* LaPO₃ [R3m]: GGA-PBEsol ΔEf -2.68 eV atom⁻¹
* CdBeTe2 [Pna21]: r2SCAN+rVV10 and r2SCAN hole Fröhlich coupling constant 0.617, polaron binding energy for holes 16 meV, effective longitudinal optical phonon frequency 25 meV
* CaAsSe₃ [P1]: r2SCAN+rVV10 shifted to the HSE06 gap 589 nm refractive index along an indicatrix axis inclined at 43° to a 3.15, RI at 589 nm (14° from the c axis) 3.53, principal refractive index at 589 nm (41° from b) 4.14
* cadmium (0001) on a scheelite-type YLF (112) substrate: r2SCAN+rVV10 with HSE06 band edges φBn 3.63 eV
* Sc₃BiTe₂ (110) surface [I4/mmm], 11.7 Å thin film: HSEsol work function φ 3.52 eV
* Pr₂(HPO₃)₃·H₂O [P2₁/c]: r2SCAN shifted to the HSE06 gap refractive index nb at 589 nm 1.67, RI at 589 nm (4° from the c axis) 1.68, 589 nm index of refraction with vibration direction approximately normal to (100) 1.71
* orthorhombic barium titanate (100)/Ca₄As₂O (001): r2SCAN+rVV10 work of separation W_sep 1.42 J/m², closest atomic contact across the interface 2.32 Å, interface dipole 0.22 eV
* CTe2 [P63/mmc]: MS-PBEl mean density of states in a window of roughly ±0.2 eV centred on EF 0.502 states/eV per atom
* CaScGa₂ [P4/mmm]: r²SCAN ΔEf -0.56 eV atom⁻¹
* La₂PtGa₁₀ [I4/mmm]: r²SCAN ΔEf -0.63 eV atom⁻¹
* Zn₄BeS₅ [I4̄m2], Sᵢ defect: r2SCAN with HSE06 band edges zero-phonon energy for electron capture at a centre of charge +1 2.64 eV, lattice relaxation energy for electron capture by the +1 charge state 0.50 eV, PL peak position for radiative electron capture by the +1 charge state 2.13 eV, 300 K emission peak width (FWHM) for capture of a CBM electron by the +1 charge state 0.43 eV
* Tl₂SrNpF₈ [Pmmm]: r²SCAN total magnetic moment per atom 0.25 μB/atom
* C3H4N6O2 [P21/c]: r2SCAN with spin–orbit coupling spin splitting ΔEVB 0.00 meV, valence-band spin-splitting coefficient α 0.00 eV Å, conduction-band spin splitting Δc 0.00 meV, coefficient α of the linear-in-k spin splitting in the conduction band 0.00 eV Å
* Sc₆Mg₅Sb [Cmmm]: r²SCAN bulk modulus B 56 GPa
* BaMgAg₂V₂O₈ [P3̄]: HSE06+BSE ground-state direct-exciton binding energy 1.012 eV, EX (lowest bright state) 3.740 eV, refractive index at λ = 589 nm from the Bethe–Salpeter equation 2.171
* full-Heusler Ru₂MnGe (110) surface, terminated by Ru₂MnGe over Ru₂MnGe: r²SCAN local moment on the manganese atoms nearest the surface 3.82 μ_B
* CeCuOSe [P4/nmm]: GGA-PBEsol density 7.487 g/cc, average distance from each atom to its closest neighbor 2.398 Å, a-axis length 3.918 Å, c-axis lattice parameter 8.630 Å, mean Se-site bond distance (CN = 4) 2.478 Å [observed: a = 4.019, c = 8.711 Å]
* AcZn₂PN₄ [I4̄2m], C_{N} defect, 1 in every 16 substituted: HISS (remark: doubtful) calculated width of the largest electronic gap close to EF 1.948 eV
* FeIr2 [C2/m]: r²SCAN largest magnetic moment from the spin density integrated over an atomic sphere 3.11 μ_B
* KPb₂Br₅ [I4/mcm]: r2SCAN+rVV10 DOS effective mass md* of the conduction band 0.97 m0, 300 K effective density of conduction-band states NC 2.4e+19 cm^-3, energy separation to the next conduction band 0.26 eV, mh* 2.2 m0, hole density-of-states effective mass 6.0 m0, NV (300 K) 3.7e+20 cm^-3
* Cu₈Pt₃ [C2/m]: r²SCAN mean density of states in a window of roughly ±0.4 eV centred on EF 0.337 states/eV per atom
* ScGa3HO5 [C2/m]: HSE calculated direct band gap 2.15 eV, density 4.21 g/cc, energy relative to the most stable decomposition products 79 meV/atom
* KSr2YI8 [P2/m]: r2SCAN+rVV10 ΔE_hull 58 meV/atom, E_coh 3.48 eV atom⁻¹, density 4.04 g/cc, formation energy per atom including spin-orbit coupling -1.729 eV atom⁻¹
* ScMgZrTi [P4mm]: r²SCAN absolute value of the nuclear quadrupole coupling constant of magnesium 5.93 MHz, highest pure quadrupole resonance frequency of magnesium 1.78 MHz, Vzz(Zr) -1.75 ×10²¹ V/m², Zr-site field-gradient asymmetry parameter 0.00, absolute value of the nuclear quadrupole coupling constant of zirconium 7.45 MHz, highest pure quadrupole resonance frequency of zirconium 2.23 MHz
* Tl₂Se [P3̄m1], using the In₂Se cell parameters: GGA-PBEsol bulk modulus B 44 GPa
* MnFeB₂ [Amm2]: r²SCAN density 6.62 g/cc, energy relative to the most stable decomposition products -13 meV/atom, E_coh 5.44 eV atom⁻¹, density of states at the Fermi level 0.35 per eV per atom
* potassium bromide (110)/yttrium borate (100): r2SCAN+rVV10 work of separation W_sep 1.07 J/m², closest atomic contact across the interface 2.66 Å, interface dipole -0.52 eV
* Cs₂CrCl₄ [Cmce]: r2SCAN+U+rVV10 site-projected magnetic moment of Cr 3.47 μ_B
* zinc-blende BeS, Pd_{Be} defect, 1 in every 27 substituted: r2SCAN+rVV10 calculated width of the largest electronic gap close to EF 2.095 eV, calculated energy gap between occupied and unoccupied states 0.000 eV [observed: undoped BeS (F-43m): band gap = 5.5 eV]
* Zr₄VC₄ [I4/m]: PBEsol+SOC total magnetic moment per atom 0.08 μB/atom
* BNH₅Br [Cmc2₁]: HSE06+BSE ground-state direct-exciton binding energy 1.616 eV, EX (lowest bright state) 5.009 eV, strong optical absorption onset E_onset at 10 μm⁻¹ 5.378 eV, reflectance at 589 nm 8.382 %, refractive index at 589 nm 1.815
* CaAl₂Se₄, slab cut parallel to the (100) plane, film thickness ~7 Å, plane indexed on the ordered lattice, Te replacing the outermost Se atoms: PBEsol+D3(BJ) electron affinity 3.42 eV